{"formula": "PdSe2Br", "sg": "#10", "xc": "r2SCAN", "volume [Å3/atom]": 23.1}
{"formula": "indium gallium aluminum phosphide (In3GaAlP5)", "sg": "#160", "xc": "PBEsol", "m_e* [m0]": 0.10}
{"formula": "Cs2LiMnCl6", "sg": "C2/m", "xc": "r2SCAN + SOC", "μ_orb of Mn (spins ∥ [−0.72 0 1]) [μ_B]": -0.009}
{"formula": "Cs4HgGa12Sb6P4", "sg": "I-42m", "xc": "r2SCAN", "κ_L along a at room temperature (BTE, r2SCAN) [W/m·K]": 1.75, "lattice thermal cond. κ_latt ∥ b (T = 300 K, r2SCAN, Boltzmann eq.) [W/m·K]": 1.75, "c-axis κ_lat at room temperature from first-principles Boltzmann transport (r²SCAN) [W/m·K]": 1.73, "r2SCAN BTE mean free path Λ_50 at 50% thermal conductivity accumulation at room temperature [nm]": 91.8, "lattice contribution to the thermal conductivity at room temperature (directional average, single isotope per element, r2SCAN + BTE) [W/m·K]": 1.75, "four-phonon contribution to the total scattering rate of heat-carrying phonons at room temperature (BTE, r2SCAN) [%]": 9.5}
{"formula": "Y6GeAs2Se3", "sg": "C2/m", "xc": "r2SCAN", "remark": "metallic, and in good metals electrons carry most of the heat", "Pugh ratio (K/G)": 1.49, "speed of longitudinal sound waves [km/s]": 5.15, "transverse elastic wave velocity v_t [km/s]": 3.06, "average sound velocity [km/s]": 3.39, "Θ_D [K]": 347, "κ_min [W/m·K]": 0.74}
{"formula": "cesium tin oxide (Cs4SnO4)", "sg": "#14", "case": "Cs 3d5/2 core level", "xc": "HSE06", "electron binding energy with the valence band edge E_v taken as zero [eV]": 719.04}
{"formula": "ScAu4In intermetallic", "sg": "#12", "xc": "r2SCAN", "real part ε_1 of the complex permittivity for 633 nm light": -5.7, "dielectric loss factor ε″ at 633 nm wavelength": 25}
{"formula": "SrAu2SiSe4(100)", "sg": "#23", "case": "film 9.8 angstroms in thickness", "xc": "r2SCAN+D4", "E_vac − E_VBM [eV]": 5.33}
{"formula": "GeS", "sg": "Pmn21", "xc": "r2SCANh", "computed E_g [eV]": 1.25, "observed": "GeS (orthorhombic layered, Pnma): band gap = 1.69 eV (80 K, optical absorption)"}
{"formula": "SrEuAu2Sb2", "sg": "P-3m1", "xc": "r2SCAN+rVV10", "electric field gradient (EFG) V_zz at strontium nuclei [×10²¹ V/m²]": 0.11, "(V_xx − V_yy)/V_zz at the Sr site": 0.00, "size of the Sr NMR quadrupolar coupling C_Q [MHz]": 0.821, "frequency of the uppermost Sr NQR line [MHz]": 0.137, "(V_xx − V_yy)/V_zz at the Eu site": 0.00}
{"formula": "K2FeTeO6", "sg": "#166", "xc": "r2SCAN+U", "density of states at the Fermi level with spin-orbit coupling [per eV per atom]": 0.42}
{"formula": "Sc4PdPt2 intermetallic", "sg": "#166", "xc": "r2SCAN", "heat of formation [eV per atom]": -1.08}
{"formula": "Ba2Cu(PO4)2", "sg": "#12", "case": "T = 600 K", "xc": "r2SCAN", "upper cut-off frequency enclosing 50% of the integrated spectral thermal conductivity κ(ω) for 100 nm grains [cm^-1]": 58, "upper cut-off frequency enclosing 90% of the integrated spectral thermal conductivity κ(ω) for 100 nm grains [cm^-1]": 334}
{"formula": "CoFe2Zn intermetallic", "sg": "#99", "xc": "PBEsol+DMFT", "largest persistent d-electron local moment in the paramagnet [μ_B]": 2.153, "instantaneous d-shell moment (maximum over sites) [μ_B]": 2.505}
{"formula": "K3PO3Se", "sg": "#11", "xc": "HSE06", "computed E_g (direct) [eV]": 4.52, "computed SOC-corrected band gap [eV]": 4.47}
{"formula": "lanthanum iridium oxide (La2IrO5)", "sg": "#87", "xc": "r2SCAN", "net spin moment [μ_B/atom]": 0.00}